Simulation summary

formula; space group; case; expt.; theory; remark; result
Tb4GaSbS9; Aea2, No. 41; -; band gap 2.44 eV (orthorhombic); DFT-HSE06; 4f levels left out; "theoretical Eg (direct) 3.16 eV; theoretical band gap with SOC 3.07 eV; theoretical Eg^dir (with SOC) 3.09 eV"
orthorhombic LiGaS2; -; r2SCAN-optimized structure; band gap 4.15 eV; DD-RSH-CAM with spin-orbit coupling; -; theoretical Eg (direct) 5.11 eV
ZrI2; P63/mmc, No. 194; -; ZrI2 (α (β-MoTe2 type), P21/m): band gap 0.1 eV (approximate, electrical); DFT-HSE06; -; theoretical Eg (direct) 1.62 eV
C18H12Cl2N2O4; P-1, No. 2; -; -; DFT-HSE06; -; "theoretical Eg (direct) 1.82 eV; theoretical band gap with SOC 1.71 eV"
CsRbSr2Bi2; P4mm, No. 99; -; -; DFT-HSE06; -; "theoretical Eg (direct) 1.34 eV; theoretical band gap with SOC 0.90 eV; theoretical Eg^dir (with SOC) 0.90 eV"
SrYb(OH)2Cl2; P3m1, No. 156; -; -; DFT-HSE06; -; "theoretical Eg (direct) 2.30 eV; theoretical band gap with SOC 1.61 eV; theoretical Eg^dir (with SOC) 1.69 eV"
trippkeite CuAs2O4; -; -; -; r2SCAN+D3; -; theoretical Eg (direct) 1.78 eV
Sr2NiWO6; I4/m; -; band gap 3.3 eV (powder, UV-vis diffuse reflectance); GW (G0W0@r2SCAN); -; "theoretical Eg (direct) 3.84 eV; theoretical band gap with SOC 3.70 eV; renormalisation factor Z at the valence-band maximum 0.67; CBM quasiparticle weight Z 0.77"
BaSrPdO3; Imm2, No. 44; -; -; DFT-HSE06; -; "theoretical Eg (direct) 2.28 eV; theoretical band gap with SOC 2.04 eV"
Cd4BeSe5; I-4, No. 82; -; -; DFT-HSE06; -; "theoretical Eg (direct) 1.92 eV; ρ_calc 5.44 g/cc; energy relative to competing phases 23 meV/atom"
Na3NiO3; P-1, No. 2; -; -; DFT-HSE06; -; theoretical Eg (direct) 3.19 eV
TiV4S8; P63/mmc, No. 194; -; -; DFT-HSE06; -; theoretical Eg (direct) 0.50 eV
Co3Al2Si3O12; Ia-3d, No. 230; -; -; r2SCANh; -; theoretical Eg (direct) 4.10 eV
Cs2RbBi; P63/mmc; -; -; r2SCAN+rVV10; -; theoretical Eg (direct) 0.38 eV
MgCd2P2; P-3m1, No. 164; -; -; DFT-r2SCAN; -; theoretical Eg (direct) 1.03 eV
Ba2BiRuO6; Fm-3m, No. 225; -; -; DFT-r2SCAN; -; "theoretical Eg (direct) 0.86 eV; theoretical band gap with SOC 0.70 eV"
K3Sm2TbTe6; C2/m; -; -; DFT-HSE06; 4f levels left out; "theoretical Eg (direct) 2.51 eV; theoretical band gap with SOC 1.57 eV; theoretical Eg^dir (with SOC) 2.38 eV"
Ga2BiP; I-42d, No. 122; -; -; r2SCAN+rVV10; -; "theoretical Eg (direct) 0.24 eV; theoretical band gap with SOC 0.00 eV"
YBiV2O8; I-4m2, No. 119; -; Bi0.5Y0.5VO4 (alloy, I41/amd): band gap 2.7 eV (diffuse reflectance onset); DFT-HSE06; -; "theoretical Eg (direct) 4.39 eV; theoretical band gap with SOC 3.90 eV; theoretical Eg^dir (with SOC) 4.02 eV"
Rb2NiO2; I4/mmm, No. 139; -; -; DFT-HSE06; -; theoretical Eg (direct) 4.28 eV
Ca2PbTe3; P4/nmm; -; -; DFT-HSE06; -; theoretical Eg (direct) 1.67 eV
SbI3Cl8; P-1; -; -; DFT-HSE06; -; "theoretical Eg (direct) 2.21 eV; theoretical band gap with SOC 2.13 eV; theoretical Eg^dir (with SOC) 2.15 eV"
Na2PbUS4; P2/m, No. 10; -; -; DFT-r2SCAN; -; "theoretical Eg (direct) 0.92 eV; theoretical band gap with SOC 0.63 eV"
Ti3O3N2; Cmcm, No. 63; -; -; DFT-HSE06; -; "theoretical Eg (direct) 2.85 eV; theoretical band gap with SOC 2.73 eV"